First-principles data

Calculations on AlGaTe4Zn in I-4 (for T = 600 K) with r2SCAN+rVV10 yield a lattice thermal conductivity (a) of 2.9 W/(m K), a lattice thermal conductivity (b) of 2.9 W/(m K) and a lattice thermal conductivity (c) of 3.1 W/(m K).
With r2SCAN+rVV10, we obtain for Cd2Sn2As3P in C2 (at 600 K) a lattice thermal conductivity of 3.5 W/(m K), an isotopically pure lattice thermal conductivity of 3.5 W/(m K), a lattice thermal conductivity in 100 nm grains of 1.8 W/(m K), a lattice thermal diffusivity of 2.4 mm²/s, an isochoric heat capacity of 1.50 MJ/(m³ K) and a heat capacity weighted anharmonic linewidth percent of frequency of 3.2.
Calculations on M-LiO8Ta3 (for T = 300 K) with DFT (r2SCAN) yield a lattice thermal conductivity (a) of 3.0 W/(m K), a lattice thermal conductivity (b) of 2.9 W/(m K) and a lattice thermal conductivity (c) of 4.1 W/(m K).
Calculations on Ba4P2Pd in I-42d (for T = 600 K) with r2SCAN+rVV10 yield a lattice thermal conductivity of 0.70 W/(m K), an isotopically pure lattice thermal conductivity of 0.70 W/(m K), a lattice thermal conductivity in 100 nm grains of 0.61 W/(m K), a lattice thermal diffusivity of 0.56 mm²/s, an isochoric heat capacity of 1.26 MJ/(m³ K) and a heat capacity weighted anharmonic linewidth percent of frequency of 5.7.
With r2SCAN+U, we obtain for Ba3NiO9Sn2 in P-3m1 (for T = 300 K) a lattice thermal conductivity of 3.6 W/(m K), an isotopically pure lattice thermal conductivity of 3.6 W/(m K), a lattice thermal conductivity in 100 nm grains of 2.8 W/(m K), a lattice thermal diffusivity of 1.4 mm²/s, an isochoric heat capacity of 2.62 MJ/(m³ K) and a heat capacity weighted anharmonic linewidth percent of frequency of 3.1.
With DFT (r2SCAN), we obtain for Ba4Hf3O12Ti in Amm2 (for T = 300 K) a lattice thermal conductivity of 5.6 W/(m K), an isotopically pure lattice thermal conductivity of 5.6 W/(m K), a lattice thermal conductivity in 100 nm grains of 4.4 W/(m K), a lattice thermal diffusivity of 2.3 mm²/s, an isochoric heat capacity of 2.40 MJ/(m³ K) and a heat capacity weighted anharmonic linewidth percent of frequency of 2.0.
Calculations on O2S2SnSr2 in C2/m (for T = 600 K) with DFT (r2SCAN) yield a lattice thermal conductivity of 1.8 W/(m K), an isotopically pure lattice thermal conductivity of 1.9 W/(m K), a lattice thermal conductivity in 100 nm grains of 1.5 W/(m K), a lattice thermal diffusivity of 0.92 mm²/s, an isochoric heat capacity of 2.00 MJ/(m³ K) and a heat capacity weighted anharmonic linewidth percent of frequency of 6.7.
With r2SCAN+rVV10, we obtain for alpha-BiBr in C2/m (at 300 K) a lattice thermal conductivity (b) of 1.7 W/(m K).
Calculations on Ca3Sr5Te8 in R-3m (for T = 600 K) with r2SCAN+rVV10 yield a lattice thermal conductivity of 2.8 W/(m K), an isotopically pure lattice thermal conductivity of 2.8 W/(m K), a lattice thermal conductivity in 100 nm grains of 2.2 W/(m K), a lattice thermal diffusivity of 2.4 mm²/s, an isochoric heat capacity of 1.17 MJ/(m³ K) and a heat capacity weighted anharmonic linewidth percent of frequency of 2.9.
With DFT (r2SCAN), we obtain for anatase hafnium dioxide (for T = 600 K) a lattice thermal conductivity of 7.4 W/(m K), an isotopically pure lattice thermal conductivity of 7.4 W/(m K), a lattice thermal conductivity in 100 nm grains of 5.9 W/(m K), a lattice thermal diffusivity of 2.7 mm²/s, an isochoric heat capacity of 2.73 MJ/(m³ K) and a heat capacity weighted anharmonic linewidth percent of frequency of 3.5.
Calculations on IrSeSi in P21/c (for T = 600 K) with DFT (r2SCAN) yield a lattice thermal conductivity of 12 W/(m K), an isotopically pure lattice thermal conductivity of 12 W/(m K), a lattice thermal conductivity in 100 nm grains of 6.6 W/(m K), a lattice thermal diffusivity of 5.1 mm²/s, an isochoric heat capacity of 2.31 MJ/(m³ K) and a heat capacity weighted anharmonic linewidth percent of frequency of 0.92.
Calculations on CrO6TaZr in P42nm (for T = 600 K) with r2SCAN+U yield a lattice thermal conductivity (a) of 4.3 W/(m K), a lattice thermal conductivity (b) of 4.3 W/(m K) and a lattice thermal conductivity (c) of 4.6 W/(m K).
Calculations on GaAl3O6 in R-3 (at 300 K) with DFT (r2SCAN) yield a lattice thermal conductivity (a) of 17 W/(m K), a lattice thermal conductivity (b) of 17 W/(m K) and a lattice thermal conductivity (c) of 19 W/(m K).
Calculations on Fe-langasite Fe3NbO14Si2Sr3 (for T = 300 K) with r2SCAN+U yield a lattice thermal conductivity of 1.3 W/(m K), an isotopically pure lattice thermal conductivity of 1.3 W/(m K), a lattice thermal conductivity in 100 nm grains of 1.3 W/(m K), a lattice thermal diffusivity of 0.58 mm²/s, an isochoric heat capacity of 2.28 MJ/(m³ K) and a heat capacity weighted anharmonic linewidth percent of frequency of 4.7.
Calculations on wurtz-stannite Ag2S4SiZn (for T = 300 K) with DFT (r2SCAN) yield a lattice thermal conductivity (a) of 1.3 W/(m K), a lattice thermal conductivity (b) of 0.68 W/(m K) and a lattice thermal conductivity (c) of 0.97 W/(m K).
With DFT (r2SCAN), we obtain for FeHf2PtSb2 in I-42d (for T = 300 K) a lattice thermal conductivity (a) of 10 W/(m K), a lattice thermal conductivity (b) of 10 W/(m K) and a lattice thermal conductivity (c) of 9.0 W/(m K).
With r2SCAN+rVV10, we obtain for Ba6Te5S in C2/m (at 600 K) a lattice thermal conductivity of 1.6 W/(m K), an isotopically pure lattice thermal conductivity of 1.6 W/(m K), a lattice thermal conductivity in 100 nm grains of 1.3 W/(m K), a lattice thermal diffusivity of 1.6 mm²/s, an isochoric heat capacity of 1.00 MJ/(m³ K) and a heat capacity weighted anharmonic linewidth percent of frequency of 4.5.
With DFT (r2SCAN), we obtain for O6Si2Ti in C2/c (for T = 300 K) a lattice thermal conductivity of 10 W/(m K), an isotopically pure lattice thermal conductivity of 11 W/(m K), a lattice thermal conductivity in 100 nm grains of 7.2 W/(m K), a lattice thermal diffusivity of 4.7 mm²/s, an isochoric heat capacity of 2.24 MJ/(m³ K) and a heat capacity weighted anharmonic linewidth percent of frequency of 1.2.
Calculations on B6MnO18Sr6Y in P-1 (for T = 300 K) with r2SCAN+U yield a lattice thermal conductivity (a) of 1.9 W/(m K), a lattice thermal conductivity (b) of 1.9 W/(m K) and a lattice thermal conductivity (c) of 1.8 W/(m K).
With DFT (r2SCAN), we obtain for Ba2O2S2Si in P21/m (for T = 600 K) a lattice thermal conductivity of 1.2 W/(m K), an isotopically pure lattice thermal conductivity of 1.2 W/(m K), a lattice thermal conductivity in 100 nm grains of 0.99 W/(m K), a lattice thermal diffusivity of 0.66 mm²/s, an isochoric heat capacity of 1.77 MJ/(m³ K) and a heat capacity weighted anharmonic linewidth percent of frequency of 6.3.
With r2SCAN+rVV10, we obtain for LaI3 in Cmcm (at 300 K) a lattice thermal conductivity of 1.4 W/(m K), an isotopically pure lattice thermal conductivity of 1.4 W/(m K), a lattice thermal conductivity in 100 nm grains of 1.1 W/(m K), a lattice thermal diffusivity of 1.3 mm²/s, an isochoric heat capacity of 1.04 MJ/(m³ K) and a heat capacity weighted anharmonic linewidth percent of frequency of 2.4.
With DFT (r2SCAN), we obtain for CuGd2KS4 in Cmcm (for T = 600 K) a lattice thermal conductivity of 1.4 W/(m K), an isotopically pure lattice thermal conductivity of 1.4 W/(m K), a lattice thermal conductivity in 100 nm grains of 1.1 W/(m K), a lattice thermal diffusivity of 0.81 mm²/s, an isochoric heat capacity of 1.75 MJ/(m³ K) and a heat capacity weighted anharmonic linewidth percent of frequency of 5.1.
Calculations on CaF2 in Fm-3m (at 300 K) with DFT (r2SCAN) yield a lattice thermal conductivity of 11 W/(m K), an isotopically pure lattice thermal conductivity of 11 W/(m K), a lattice thermal conductivity in 100 nm grains of 8.7 W/(m K), a lattice thermal diffusivity of 4.1 mm²/s, an isochoric heat capacity of 2.70 MJ/(m³ K) and a heat capacity weighted anharmonic linewidth percent of frequency of 2.6. As measured, it has a thermal conductivity of 10 W/(m K) (fluorite, 273 K).
Calculations on Eu2HoTaO6 in P21/c (at 600 K) with DFT (r2SCAN) yield a lattice thermal conductivity (a) of 2.1 W/(m K), a lattice thermal conductivity (b) of 2.1 W/(m K) and a lattice thermal conductivity (c) of 2.2 W/(m K).
With DFT (r2SCAN), we obtain for CaLaNS in R3m (for T = 300 K) a lattice thermal conductivity of 5.2 W/(m K), an isotopically pure lattice thermal conductivity of 5.2 W/(m K), a lattice thermal conductivity in 100 nm grains of 3.7 W/(m K), a lattice thermal diffusivity of 2.9 mm²/s, an isochoric heat capacity of 1.80 MJ/(m³ K) and a heat capacity weighted anharmonic linewidth percent of frequency of 2.2.
Calculations on FLa3O8Si2 in C2/c (for T = 600 K) with DFT (r2SCAN) yield a lattice thermal conductivity (a) of 1.3 W/(m K), a lattice thermal conductivity (b) of 1.4 W/(m K) and a lattice thermal conductivity (c) of 1.6 W/(m K).
Calculations on CaGaO(BO3) in Ccc2 (at 600 K) with DFT (r2SCAN) yield a lattice thermal conductivity of 1.9 W/(m K), an isotopically pure lattice thermal conductivity of 1.9 W/(m K), a lattice thermal conductivity in 100 nm grains of 1.7 W/(m K), a lattice thermal diffusivity of 0.72 mm²/s, an isochoric heat capacity of 2.68 MJ/(m³ K) and a heat capacity weighted anharmonic linewidth percent of frequency of 5.6.
With DFT (r2SCAN), we obtain for fergusonite yttrium orthoniobate (for T = 300 K) a lattice thermal conductivity (a) of 5.5 W/(m K), a lattice thermal conductivity (b) of 4.0 W/(m K) and a lattice thermal conductivity (c) of 5.5 W/(m K).
Calculations on CaF4Sr in I41/amd (for T = 300 K) with DFT (r2SCAN) yield a lattice thermal conductivity of 4.8 W/(m K), an isotopically pure lattice thermal conductivity of 4.8 W/(m K), a lattice thermal conductivity in 100 nm grains of 3.7 W/(m K), a lattice thermal diffusivity of 1.9 mm²/s, an isochoric heat capacity of 2.50 MJ/(m³ K) and a heat capacity weighted anharmonic linewidth percent of frequency of 3.0. Experimentally, CaF4Sr (alloy, Fm-3m) has a thermal conductivity of 3.38 W/(m K) (295 K).
With DFT (r2SCAN), we obtain for TiAuAl in F-43m (at 300 K) a lattice thermal conductivity of 25 W/(m K), an isotopically pure lattice thermal conductivity of 25 W/(m K), a lattice thermal conductivity in 100 nm grains of 11 W/(m K), a lattice thermal diffusivity of 12 mm²/s, an isochoric heat capacity of 2.03 MJ/(m³ K) and a heat capacity weighted anharmonic linewidth percent of frequency of 0.53.
Calculations on perovskite calcium hafnium oxide (for T = 300 K) with DFT (r2SCAN) yield a lattice thermal conductivity (a) of 4.4 W/(m K), a lattice thermal conductivity (b) of 5.0 W/(m K) and a lattice thermal conductivity (c) of 5.2 W/(m K).
Calculations on BaFe2(PO4)2 in P1 (at 300 K) with r2SCAN+U yield a lattice thermal conductivity (a) of 3.5 W/(m K), a lattice thermal conductivity (b) of 3.7 W/(m K) and a lattice thermal conductivity (c) of 1.8 W/(m K).